When a zinc-on-sulfur antisite in 15R-ZnS (at (0, 0, 0.32), Wyckoff 3a) is calculated with r2SCAN with HSE06 band edges (remark: further charges may be stable), the free-to-bound emission linewidth at room temperature (electron capture in charge state +2) is 0.45 eV.

When Ba2ZnMoN4 (space group #59) is calculated with r2SCAN meta-GGA, the EFG V_zz (Ba) is 24.8 ×10²¹ V/m², the EFG asymmetry parameter η at the Ba site is 0.26, the Ba quadrupolar coupling constant C_Q (absolute value) is 142 MHz, the max. NQR freq. (Ba) is 71.7 MHz, the EFG V_zz (Zn) is -1.65 ×10²¹ V/m² and the EFG asymmetry parameter η at the Zn site is 0.03.

When Cr3SeBr7 (space group #156) is calculated with HSE06 hybrid DFT, the magnitude of the largest Cr magnetic moment within atomic spheres is 2.98 μB and the magnitude of the largest Se magnetic moment within atomic spheres is 0.25 μB.

We ran r2SCAN meta-GGA on SiP2O7 (space group #176) and found that its compression modulus is 95 GPa.

When δ-TiH2 (uniaxial strain ∥ [110]: -1%) is calculated with PET-MAD-S 1.6 (machine-learned potential), the atomic volume is 7.2 Å³ per atom. Experimentally, unstrained TiH2 (Fm-3m) has a volume of 7.25 Å³/atom (diffraction).

We ran r2SCAN+rVV10 with HSE06 band edges on chromium incorporated on the tin sublattice in Sn(IO3)4 (space group #2) (chemical potential limit: equilibrium with host decomposition phases) and found that its defect formation enthalpy with the Fermi energy at midgap is 0.10 eV.

When Rb4NpI7 (space group #12) is calculated with r2SCAN+U, the site-resolved magnetic moment (Np) is 3.85 μB.

We ran r2SCAN meta-GGA on Ca3Rh4Ga4 (space group I-43m) and found that its shear elastic modulus is 36.7 GPa, its modulus of elasticity in tension is 98.4 GPa, its Poisson's ratio is 0.34, its mass density is 6.15 g/cm³, its hydrostatic bulk modulus is 101 GPa and its universal anisotropy is 0.03.

We ran r2SCAN meta-GGA on Fe2RhIr6 (space group #2) and found that its ω_p is 2.65 eV, its Fermi velocity v_F (rms) is 2.02 ×10⁵ m/s, its λ × ρ_0 is 15.4 ×10⁻¹⁶ Ω m², its lowest plasma frequency ω_p is 2.48 eV, its maximum plasma frequency is 2.80 eV and its ρλ product along the best axis is 14.1 ×10⁻¹⁶ Ω m².

We ran HSE06 hybrid DFT on Y on Hf's site in amorphous Hf2Si2O5N2 (remark: this method failed its lab check in oxides; a learned potential made the glass) and found that its σ of ε(0/-1) − E_VBM over sites is 0.23 eV.

When carbon incorporated on the oxygen sublattice paired with carbon incorporated on the oxygen sublattice in β-Ga2O3 is calculated with HSE06 hybrid DFT (remark: C_O–C_O(+4) may not be converged; the host may rearrange around C_O–C_O(+4)), the metastable trap level E_t − E_v (4+/5+) is 0.36 eV, the metastable trap depth E_c − E_t (4+/5+) is 3.82 eV, the metastable trap level E_t − E_v (3+/4+) is 2.19 eV and the metastable trap depth E_c − E_t (3+/4+) is 2.00 eV.

When Hf4Fe2In5 (space group P2/m) is calculated with r2SCAN meta-GGA, the EFG V_zz (Fe) is -4.10 ×10²¹ V/m² and the EFG asymmetry parameter η at the Fe site is 0.43.

We ran r2SCAN meta-GGA on Ti7Ga2 (space group #164) and found that its saturation magnetic polarisation J_s is 0.12 T and its spin polarisation at the Fermi level is -14 %.

When Rb3U2TiS6 (space group #12) is calculated with r2SCAN+rVV10, the site-resolved magnetic moment (U) is 2.33 μB and the site-resolved magnetic moment (Ti) is 1.24 μB.

When PrAuPb (space group #194) is calculated with r2SCAN meta-GGA, the density of states at the Fermi level with spin-orbit coupling is 0.33 per eV per atom.

When CaCo5Zn7 (space group Imm2) is calculated with r2SCAN meta-GGA, the formation enthalpy is -0.10 eV/atom.